- Li₂WO₅H₂ [P1, #1]: a learned potential, harmonic, at constant volume, on a structure that the potential relaxed and DFT didn't harmonic heat capacity at 298 K by a learned potential 164 J/(mol K)
- Na [P63/mmc]: GGA-PBEsol thermal expansion coefficient across the c axis at 300 K 47.56 10⁻⁶/K, entropy at 298.15 K 47.51 J/(mol K); vs experiment: Na (Im-3m): standard entropy = 12.2 cal/(mol K) (298 K, heat capacity integration); Na (bcc, Im-3m): linear thermal expansion coefficient = 70.2 10⁻⁶/K (293 K)
- α-Sn [Fd3̄m, #227]: GGA-PBEsol mean linear thermal expansion coefficient at 300 K 5.493 10⁻⁶/K, mean Grüneisen parameter at 300 K 0.601, heat capacity at constant pressure at 300 K 24.26 J/(mol K), entropy at 298.15 K 44.03 J/(mol K); vs experiment: linear thermal expansion coefficient = 5.4 10⁻⁶/K (α, diamond), heat capacity = 25.77 J/(mol K) (gray tin, 298 K), standard entropy = 44.8 J/(mol K) (gray, diamond, 298 K, third-law calorimetry); Sn (tetragonal, I41/amd): Grüneisen parameter = 2.2 (293 K)
- LiHF₂ [R3̄m, #166]: PET-OMAD-S (machine-learned potential) entropy at 298.15 K 67.68 J/(mol K); vs experiment: standard entropy = 17 cal/(mol K) (298 K)
- CdZnTe2 [R3m]: PET-OMAD-S (machine-learned potential) lowest optical phonon at the zone centre (negative if imaginary) 36.00 cm⁻¹, mean linear thermal expansion coefficient at 300 K 6.907 10⁻⁶/K, mean Grüneisen parameter at 300 K 0.676, heat capacity at constant pressure at 300 K 97.24 J/(mol K), entropy at 298.15 K 175.44 J/(mol K)
- Hf₆CoBi₂ [P6̄2m, #189]: PET-OMAD, quasi-harmonic to first order, at constant pressure (on a structure that the potential relaxed and DFT didn't) heat capacity at constant pressure at 300 K by a learned potential 218.7 J/(mol K)
- antifluorite Mg₂Ge, pressure: 1.5 GPa: GGA-PBEsol lowest optical phonon at the zone centre (negative if imaginary) 226.3 cm⁻¹, mean linear thermal expansion coefficient at 300 K 13.80 10⁻⁶/K, mean Grüneisen parameter at 300 K 1.333, heat capacity at constant pressure at 300 K 70.11 J/(mol K), entropy at 298.15 K 86.67 J/(mol K); vs experiment: Mg2Ge (Fm-3m) at ambient pressure: linear thermal expansion coefficient = 15 10⁻⁶/K (300 K), Grüneisen parameter = 1.46 (polycrystal, 295 K, macroscopic value from thermal expansion and calorimetry), heat capacity = 16.62 cal/(mol K) (298 K), standard entropy = 20.67 cal/(mol K) (298 K)
- GaAlSb₂ [R3m, #160]: PET-OMAD-S (machine-learned potential) entropy at 298.15 K 143.04 J/(mol K)
- MoPt2-type VPt₂: PET-OMAD-S (machine-learned potential) lowest optical phonon at the zone centre (negative if imaginary) 108.2 cm⁻¹, mean linear thermal expansion coefficient at 300 K 8.222 10⁻⁶/K, mean Grüneisen parameter at 300 K 2.324, heat capacity at constant pressure at 300 K 72.12 J/(mol K), entropy at 298.15 K 101.64 J/(mol K)
- bcc Cr: PET-OMAD-S (machine-learned potential) mean linear thermal expansion coefficient at 300 K 8.576 10⁻⁶/K, mean Grüneisen parameter at 300 K 1.916, heat capacity at constant pressure at 300 K 22.48 J/(mol K), entropy at 298.15 K 22.98 J/(mol K); vs experiment: linear thermal expansion coefficient = 6.2 10⁻⁶/K (298 K, wrought), Grüneisen parameter = 1.3, heat capacity = 23.9 J/(mol K) (300 K), standard entropy = 23.8 J/(mol K) (298.15 K, evaluated compilation)
- Ga₂SbP [P4̄m2, #115]: GGA-PBEsol mean linear thermal expansion coefficient at 300 K 6.161 10⁻⁶/K, mean Grüneisen parameter at 300 K 0.756, heat capacity at constant pressure at 300 K 92.36 J/(mol K), entropy at 298.15 K 131.04 J/(mol K)
- hcp Re [P6₃/mmc, #194]: GGA-PBEsol entropy at 298.15 K 36.53 J/(mol K); vs experiment: standard entropy = 36.9 J/(mol K) (298.15 K, evaluated compilation)
- LiBO₂ [Pna2₁, #33]: a learned potential, harmonic, on a structure that the potential relaxed and DFT didn't ratio of the lowest phonon gap's upper edge to its lower (1 if there is no gap) by a learned potential 1, zero-point energy by a learned potential 117.2 meV per atom, vibrational entropy at 298 K by a learned potential 32.8 J/(mol K); vs experiment: LiBO2 (P21/c): standard entropy = 51.71 J/(mol K) (298.15 K)
- wurtzite BAs [P63mc]: PET-OMAD-S (machine-learned potential) lowest optical phonon at the zone centre (negative if imaginary) 114.0 cm⁻¹, mean linear thermal expansion coefficient at 300 K 1.062 10⁻⁶/K, thermal expansion coefficient across the c axis at 300 K 1.053 10⁻⁶/K, thermal expansion coefficient along the c axis at 300 K 1.080 10⁻⁶/K, mean Grüneisen parameter at 300 K 0.212, heat capacity at constant pressure at 300 K 34.84 J/(mol K); vs experiment: BAs (F-43m): linear thermal expansion coefficient = 4.2 10⁻⁶/K (298 K, X-ray diffraction), Grüneisen parameter = 0.84 (300 K, from expansion and specific heat); BAs (cubic, F-43m): linear thermal expansion coefficient = 4.2 10⁻⁶/K; BAs (zinc blende, F-43m): linear thermal expansion coefficient = 4.2 10⁻⁶/K (300 to 773 K, powder XRD); BAs (zincblende, F-43m): heat capacity = 31.4 J/(mol K) (300 K)
- Zr₃B₄C [R3̄m, #166]: r2SCAN, quasi-harmonic to first order, at constant pressure, with the electrons' part, if any heat capacity at constant pressure at 300 K by r2SCAN 137.6 J/(mol K)
- ThSn2 [Cmcm]: PBEsol, harmonic top of the phonon spectrum by PBEsol 159 cm⁻¹, most imaginary phonon (negative, or 0 if there is none) by PBEsol 0 cm⁻¹, lowest optical phonon at Γ (negative if imaginary) by PBEsol 65 cm⁻¹, harmonic heat capacity at 298 K by PBEsol 73.2 J/(mol K), mean frequency of Sn's vibrations by PBEsol 106 cm⁻¹, root-mean-square displacement of Sn along one axis at 298 K by PBEsol 0.090 Å
- YRh₃C [Pm3̄m, #221]: GGA-PBEsol (remark: doubtful: differences from other cells or methods may come from unequal k-meshes, smearings or other settings) mean linear thermal expansion coefficient at 300 K 7.830 10⁻⁶/K, mean Grüneisen parameter at 300 K 1.983, heat capacity at constant pressure at 300 K 112.40 J/(mol K), entropy at 298.15 K 148.90 J/(mol K)
- TiSBr [P3m1, #156], double counting: following, kelvin: 600: PBEsol+DMFT at 600 K magnetic ions' share of the states at the poorer edge of the gap by DMFT, taken as 0 if there is no gap or a wide band sets it 0.0 %, electronic heat capacity coefficient by DMFT 27.3 mJ/(mol K²)
- A15 V₃Ir: GGA-PBEsol lowest optical phonon at the zone centre (negative if imaginary) 136.4 cm⁻¹, mean linear thermal expansion coefficient at 300 K 6.221 10⁻⁶/K, mean Grüneisen parameter at 300 K 1.674, heat capacity at constant pressure at 300 K 93.56 J/(mol K), entropy at 298.15 K 107.56 J/(mol K)
- TiReH₃ [P4/nmm, #129], element: H: a learned potential, harmonic, on a structure that the potential relaxed and DFT didn't ratio of the lowest phonon gap's upper edge to its lower (1 if there is no gap) by a learned potential 3.53, zero-point energy by a learned potential 157.8 meV per atom, vibrational entropy at 298 K by a learned potential 62.0 J/(mol K), mean frequency of H's vibrations by a learned potential 1284 cm⁻¹, root-mean-square displacement of H along one axis at 298 K by a learned potential 0.123 Å
- W₂Mo [P3̄m1, #164]: PBEsol, quasi-harmonic to first order, at constant pressure heat capacity at constant pressure at 300 K by PBEsol 72.0 J/(mol K)
- NaCl-type SrO: PET-OMAD-S (machine-learned potential) mean linear thermal expansion coefficient at 300 K 12.85 10⁻⁶/K, mean Grüneisen parameter at 300 K 1.526, heat capacity at constant pressure at 300 K 45.98 J/(mol K), entropy at 298.15 K 56.44 J/(mol K); vs experiment: linear thermal expansion coefficient = 13.7 10⁻⁶/K (295 K, compiled room-temperature measurements), Grüneisen parameter = 1.68 (NaCl structure, thermodynamic), heat capacity = 45 J/(mol K) (298.15 K, evaluated compilation), standard entropy = 55.5 J/(mol K) (cubic, 298 K)
- Tl₃CuSn₂S₆ [P6₃, #173]: a learned potential, harmonic, at constant volume, on a structure that the potential relaxed and DFT didn't harmonic heat capacity at 298 K by a learned potential 281 J/(mol K)
- Cs₂KSb [F4̄3m, #216], element: K: r2SCAN, harmonic ratio of the lowest phonon gap's upper edge to its lower (1 if there is no gap) by r2SCAN 1.11, zero-point energy by r2SCAN 11.4 meV per atom, vibrational entropy at 298 K by r2SCAN 235.6 J/(mol K), mean frequency of K's vibrations by r2SCAN 85 cm⁻¹, mean force constant of K by r2SCAN 18 N/m